Simulation summary

Experiment gives ZnSnSb2 (I-42d) a bulk modulus of 52.6 GPa (polycrystal, from pulse-echo speeds of sound extrapolated to zero porosity). At the r²SCAN+rVV10 level, ZnSnSb2 [I-42d] shows a bulk modulus B of 50 GPa.
According to MACE-MPA-0 (machine-learned potential), Al4Sb3Se [Cmmm] has a bulk modulus B of 58 GPa.
According to r2SCAN, Zr5MgP6 [C2/m] has a bulk modulus B of 128 GPa.
According to r²SCAN+U, Ta4Cu2O11 [C2] has a bulk modulus B of 198 GPa.
According to PET-OMat-S (machine-learned potential), Hg6S2SeTe3 [P3m1] has a bulk modulus B of 38 GPa.
According to r²SCAN+rVV10, Al2Te2BrCl [Cm] has a bulk modulus B of 14 GPa.
According to r²SCAN+rVV10, CsSnCl3 [R3c] has a bulk modulus B of 15 GPa.
At the r2SCAN level, SnPd2Zr2 [P4/mbm] shows a bulk modulus B of 143 GPa.
At the r2SCAN level, Sc3TaS7 [R-3] shows a bulk modulus B of 55 GPa.
According to r2SCAN, TaWNi6 [Pmm2] has a bulk modulus B of 258 GPa.
According to r²SCAN+U, Ni2CuO4 [Fd-3m] has a bulk modulus B of 187 GPa.
At the PET-MAD-S 1.6+D3(BJ) (machine-learned potential) level, K3HCl2 [P-3m1] shows a bulk modulus B of 17 GPa.
At the r2SCAN level, Ni2Y3B2N3 [I4/mmm] shows a bulk modulus B of 189 GPa.
According to r²SCAN+U, Fe2Se3O12 [R-3] has a bulk modulus B of 47 GPa.
At the r2SCAN level, Er5Ir2O12 [C2/m] shows a bulk modulus B of 174 GPa.
At the PBEsol level, GaCuPd2 [P4/mmm] shows a bulk modulus B of 181 GPa.